{"formula": "infinite-layer LaNiO2", "xc": "optB86b-vdW", "unit-cell edge length a [Å]": 3.933, "c-axis length [Å]": 3.355, "lab value": "a = 3.958, c = 3.363 Å (infinite-layer tetragonal, 300 K, powder XRD)"}
{"formula": "Ti3Pt2NiSi3", "sg": "P3m1", "xc": "DFT (PBEsol)", "V/N [Å3/atom]": 15.8}
{"formula": "PbCo(SO4)2", "sg": "C2/m", "xc": "r²SCAN+U", "energy above the ground-state hull [meV/atom]": 10, "crystal density [g/cm3]": 4.77, "energy of formation including the spin-orbit interaction [eV/atom]": -1.577}
{"formula": "KHg5Br11", "sg": "C2/m", "xc": "r²SCAN+rVV10", "V/N [Å3/atom]": 31.2}
{"formula": "A15 Cr3Ga", "sg": "Pm-3n", "xc": "MS2", "ΔE_f [eV/atom]": 0.08, "lab value": "formation enthalpy = -47.2 kJ/mol (powder, 298 K, direct synthesis calorimetry)"}
{"formula": "LaSc2Al2(100) surface", "sg": "P4/mbm", "case": "4.3 Å thick", "xc": "SevenNet-l3i5 (machine-learned potential)", "surface formation energy [J/m²]": 1.07}
{"formula": "Ba2HfNbTe6", "sg": "P21/c", "xc": "r2SCAN meta-GGA", "remark": "the magnetic order is undecided", "net magnetization [μB/atom]": 0.10}
{"formula": "TlReO4", "sg": "P21/c", "xc": "r2SCAN meta-GGA", "valence-band separation E_v1 − E_v2 [eV]": 0.00}
{"formula": "Sr2NiSn8", "sg": "P4/mmm", "xc": "r2SCAN meta-GGA", "colour parameter L*": 90, "color coordinate a*": 0.00, "yellowness (b*)": 3, "metric chroma C*_ab": 3}
{"formula": "hexagonal Co(0001) contact on rhombohedral MnTiO3(0001)", "xc": "r²SCAN+rVV10 with HSE06 band edges", "remark": "this method failed a lab check: a barrier's change between two metals on one substrate", "n-SBH [eV]": 1.81, "p-SBH [eV]": 1.55}
{"formula": "Pt2NiPdS8", "sg": "P-1", "xc": "rVV10", "ΔE_f [eV/atom]": -0.40}
{"formula": "cubic perovskite KMgF3", "case": "temperature: 300 K", "xc": "r2SCAN meta-GGA", "κ_ph [W m⁻¹ K⁻¹]": 7.4, "κ_lat without phonon-isotope scattering [W m⁻¹ K⁻¹]": 7.5, "lattice thermal conductivity at a grain size of 100 nm [W m⁻¹ K⁻¹]": 6.4, "thermal diffusivity due to phonons [mm²/s]": 2.6, "heat capacity at constant volume (C_v) [MJ/(m³ K)]": 2.82, "heat-capacity-weighted anharmonic linewidth-to-frequency ratio in percent": 2.2, "lab value": "thermal conductivity = 10 W/(m K) (295 K)"}
{"formula": "CsErZnSe3", "sg": "Cmcm", "case": "Er on the Zn site (Er_Zn), growth conditions giving the lowest defect formation energy", "xc": "r²SCAN+rVV10 with HSE06 band edges", "remark": "further charges may be stable", "E_form (E_F at midgap) [eV]": 1.49}
{"formula": "M'-YTaO4", "sg": "P2/c", "xc": "HSE06 hybrid DFT", "a-axis lattice thermal conductivity at 300 K (BTE, HSE06) [W m⁻¹ K⁻¹]": 6.31, "lattice thermal conductivity along the b axis at 300 K from the Boltzmann transport equation with HSE06 [W m⁻¹ K⁻¹]": 3.88, "lattice thermal conductivity along the c axis at 300 K (BTE, HSE06) [W m⁻¹ K⁻¹]": 6.94, "phonon mean free path at which the normalized cumulative κ_L reaches 0.5 (BTE with HSE06, T = 300 K) [nm]": 16.8, "average isotopically pure lattice thermal conductivity at 300 K (BTE, HSE06) [W m⁻¹ K⁻¹]": 5.73, "Γ_4ph/Γ_total of heat-carrying modes (300 K, BTE, HSE06) [%]": 5.1}
{"formula": "UV2O8", "sg": "Pnma", "xc": "r2SCAN meta-GGA", "energy above the ground-state hull [meV/atom]": 0.0, "cohesive energy [eV/atom]": 6.19, "crystal density [g/cm3]": 4.21, "energy of formation including the spin-orbit interaction [eV/atom]": -2.792, "lab value": "density = 4.43 g/cm³ (orthorhombic, experimental density)"}
{"formula": "Na21CaZr12O35(NO2)", "sg": "Cm", "xc": "GW (G0W0@r²SCAN)", "computed E_g [eV]": 5.27}